Simulation summary

compound; symmetry; method; result; measured
Y3ZnGa3; C2/m, monoclinic; r²SCAN; "elastic shear modulus 53.8 GPa; Young's modulus E 130 GPa; Poisson's ratio 0.21; density 5.82 g/cc; B 75.6 GPa; universal elastic anisotropy (AU) 0.14"; -
Y2Pd2Si; C2/c; r²SCAN; "elastic shear modulus 31.4 GPa; Young's modulus E 85.8 GPa; Poisson's ratio 0.37; density 6.99 g/cc; B 108 GPa; universal elastic anisotropy (AU) 2.5"; -
(NH4)2Cu3(PO3F)4; P2_1/c, monoclinic; r2SCAN+rVV10; "elastic shear modulus 20.4 GPa; Young's modulus E 52.7 GPa; Poisson's ratio 0.29; density 3.12 g/cc; B 38.6 GPa; universal elastic anisotropy (AU) 0.91"; -
WMoSe2S2; P-6m2, hexagonal; r2SCAN+rVV10; "elastic shear modulus 39 GPa; Young's modulus E 94 GPa"; -
Cu16Zn6Si7; Fm-3m; r²SCAN; "elastic shear modulus 52 GPa; Young's modulus E 137 GPa"; -
PbEr2S4; Pnma; r²SCAN; "elastic shear modulus 30.6 GPa; Young's modulus E 78.4 GPa; Poisson's ratio 0.28; density 6.59 g/cc; B 59.3 GPa; universal elastic anisotropy (AU) 0.53"; PbEr2S4 (orthorhombic, Cmc21): density 6.616 g/cm³ (calculated from X-ray cell)
Mn3Ge5; P-4n2, tetragonal; r²SCAN; elastic shear modulus 64 GPa; -
Tl2NiMnO6; R3, rhombohedral; r2SCAN+U; "elastic shear modulus 53 GPa; Young's modulus E 142 GPa"; -
HfTi4N5; I4/m, tetragonal; r²SCAN; "elastic shear modulus 180 GPa; Young's modulus E 447 GPa"; Ti0.8Hf0.2N (alloy, Fm-3m): Young's modulus 447 GPa (film, Berkovich nanoindentation)
CrO(PO4); Pnma, orthorhombic; r2SCAN+U; "elastic shear modulus 32.8 GPa; Young's modulus E 77.1 GPa; Poisson's ratio 0.18; density 3.22 g/cc; B 30.5 GPa; universal elastic anisotropy (AU) 1.7"; -
LaGaSn; P3m1, trigonal; r²SCAN; "elastic shear modulus 40.5 GPa; Young's modulus E 99.7 GPa; Poisson's ratio 0.23; density 6.68 g/cc; B 59.8 GPa; universal elastic anisotropy (AU) 0.97"; -
Ir2Zn2B; Cmcm, orthorhombic; r²SCAN; "elastic shear modulus 83.6 GPa; Young's modulus E 222 GPa; Poisson's ratio 0.33; density 13.8 g/cc; B 216 GPa; universal elastic anisotropy (AU) 0.80"; -
Zn4In2O7; P6_3/mmc, hexagonal; r2SCAN+rVV10; "elastic shear modulus 47 GPa; Young's modulus E 128 GPa"; -
InSbF4; P21/c; r2SCAN+rVV10; "elastic shear modulus 5.2 GPa; Young's modulus E 14.2 GPa; Poisson's ratio 0.37; density 4.95 g/cc; B 15.7 GPa; universal elastic anisotropy (AU) 5.3"; -
KAl2(PO4)2F·4H2O; Pba2; r2SCAN+rVV10; "elastic shear modulus 38 GPa; Young's modulus E 94 GPa"; -
Nb4MoSe9S; R3m; r2SCAN+rVV10; "elastic shear modulus 27.6 GPa; Young's modulus E 69.3 GPa; Poisson's ratio 0.25; density 6.16 g/cc; B 36.6 GPa; universal elastic anisotropy (AU) 3.8"; -
Sr4Ag3Zn; Pmm2, orthorhombic; r²SCAN; "elastic shear modulus 13.3 GPa; Young's modulus E 34.5 GPa; Poisson's ratio 0.30; density 4.85 g/cc; B 28.5 GPa; universal elastic anisotropy (AU) 0.67"; -
SrSn3O4; P-62c, hexagonal; r²SCAN; "elastic shear modulus 23.0 GPa; Young's modulus E 58.8 GPa; Poisson's ratio 0.28; density 5.80 g/cc; B 42.2 GPa; universal elastic anisotropy (AU) 2.5"; -
europium oxyfluoride; R-3m, rhombohedral; r²SCAN; "elastic shear modulus 61.3 GPa; Young's modulus E 159 GPa; Poisson's ratio 0.30; density 7.37 g/cc; B 129 GPa; universal elastic anisotropy (AU) 0.27"; EuOF (phase not stated): density 7.37 g/cm³
Sr2PrSbO6; P2_1/c, monoclinic; r²SCAN; "elastic shear modulus 64.7 GPa; Young's modulus E 167 GPa; Poisson's ratio 0.29; density 5.93 g/cc; B 134 GPa; universal elastic anisotropy (AU) 0.37"; Sr2PrSbO6 (tetragonal): density 6.02 g/cm³
CuBr2·4H2O; P21/c; r2SCAN+rVV10; "elastic shear modulus 10.2 GPa; Young's modulus E 26.6 GPa; Poisson's ratio 0.30; density 2.95 g/cc; B 22.1 GPa; universal elastic anisotropy (AU) 0.57"; -
SnVSbO6; P4_2nm, tetragonal; r2SCAN+U; "elastic shear modulus 100 GPa; Young's modulus E 260 GPa; Poisson's ratio 0.30; density 6.28 g/cc; B 213 GPa; universal elastic anisotropy (AU) 1.4"; -
YZrB4; P6/mmm, hexagonal; r²SCAN; "elastic shear modulus 201 GPa; Young's modulus E 453 GPa"; -
MgIn3SnP5; P2_1, monoclinic; r2SCAN+rVV10; "elastic shear modulus 31 GPa; Young's modulus E 81 GPa"; -